crystal; space group; theory; result; measured
LiI; P63/mmc; r2SCAN shifted to the HSE06 gap+SOC; "refractive index extrapolated to infinite wavelength 2.03; electronic dielectric constant 4.13; 589 nm refractive index 2.09; Δn (long-wavelength limit) 0.002; birefringence at a wavelength of 589 nm 0.003; Abbe number (νd) 24"; "LiI (Fm-3m): electronic permittivity = 3.8 (tabulated); LiI (NaCl type, Fm-3m): refractive index = 1.96 (single crystal, at 470 nm)"
MnTaNbO6; P42nm; r2SCAN+U shifted to the HSE06 gap; "refractive index extrapolated to infinite wavelength 2.31; electronic dielectric constant 5.32; 589 nm refractive index 2.44; Δn (long-wavelength limit) 0.018; birefringence at a wavelength of 589 nm 0.020; Abbe number (νd) 11"; -
C10H10N4O2; C2/c; r2SCAN+rVV10 shifted to the HSE06 gap; "refractive index extrapolated to infinite wavelength 1.78; electronic dielectric constant 3.17; 589 nm refractive index 1.83; Δn (long-wavelength limit) 0.349; birefringence at a wavelength of 589 nm 0.411; Abbe number (νd) 19"; -
Rb2PdCl4; P4/mmm; r2SCAN+rVV10 shifted to the HSE06 gap; "refractive index extrapolated to infinite wavelength 1.70; electronic dielectric constant 2.88; 589 nm refractive index 1.73; Δn (long-wavelength limit) 0.178; birefringence at a wavelength of 589 nm 0.205; Abbe number (νd) 27"; refractive index = 1.525 (least principal value)
AgNpH2Cl8; P-1; r2SCAN+rVV10 shifted to the HSE06 gap; "refractive index extrapolated to infinite wavelength 2.02; electronic dielectric constant 4.09; 589 nm refractive index 1.82; Δn (long-wavelength limit) 0.393; birefringence at a wavelength of 589 nm 0.503; direct optical absorption onset E_onset at 1 μm⁻¹ 1.54 eV"; -
HoFeO3; Pnma; r2SCAN+U shifted to the HSE06 gap; "refractive index extrapolated to infinite wavelength 2.17; electronic dielectric constant 4.72; 589 nm refractive index 2.25; Δn (long-wavelength limit) 0.050; birefringence at a wavelength of 589 nm 0.058; Abbe number (νd) 19"; size of the birefringence = 0.042 (orthorhombic perovskite, at 633 nm)
Sr5Sb4; Cmce; r2SCAN+rVV10 shifted to the HSE06 gap; "refractive index extrapolated to infinite wavelength 3.06; electronic dielectric constant 9.34; 589 nm refractive index 3.61; Δn (long-wavelength limit) 0.102; birefringence at a wavelength of 589 nm 0.135; direct optical absorption onset E_onset at 1 μm⁻¹ 1.00 eV"; -
Rb3TcH8; I-42m; r2SCAN shifted to the HSE06 gap; "refractive index extrapolated to infinite wavelength 1.78; electronic dielectric constant 3.18; 589 nm refractive index 1.82; Δn (long-wavelength limit) 0.020; birefringence at a wavelength of 589 nm 0.027; Abbe number (νd) 28"; -
K2TlInCl4; P2/m; r2SCAN+rVV10 shifted to the HSE06 gap; "refractive index extrapolated to infinite wavelength 1.84; electronic dielectric constant 3.39; 589 nm refractive index 1.90; Δn (long-wavelength limit) 0.009; birefringence at a wavelength of 589 nm 0.008; Abbe number (νd) 20"; -
RbAsPo2; R-3m; r2SCAN+rVV10 shifted to the HSE06 gap; "refractive index extrapolated to infinite wavelength 4.63; electronic dielectric constant 21.4; 589 nm refractive index 4.63; Δn (long-wavelength limit) 1.396; birefringence at a wavelength of 589 nm 0.224; direct optical absorption onset E_onset at 1 μm⁻¹ 0.61 eV"; -
Ni3P2Se8; P-3m1; r2SCAN+rVV10 shifted to the HSE06 gap; "refractive index extrapolated to infinite wavelength 3.10; electronic dielectric constant 9.63; 589 nm refractive index 3.87; Δn (long-wavelength limit) 0.408; birefringence at a wavelength of 589 nm 0.176; direct optical absorption onset E_onset at 1 μm⁻¹ 1.44 eV"; -
Ac2SnAt2; R-3m; r2SCAN+rVV10 shifted to the HSE06 gap; "refractive index extrapolated to infinite wavelength 3.29; electronic dielectric constant 10.9; 589 nm refractive index 2.96; Δn (long-wavelength limit) 0.661; birefringence at a wavelength of 589 nm 0.535; direct optical absorption onset E_onset at 1 μm⁻¹ 0.83 eV"; -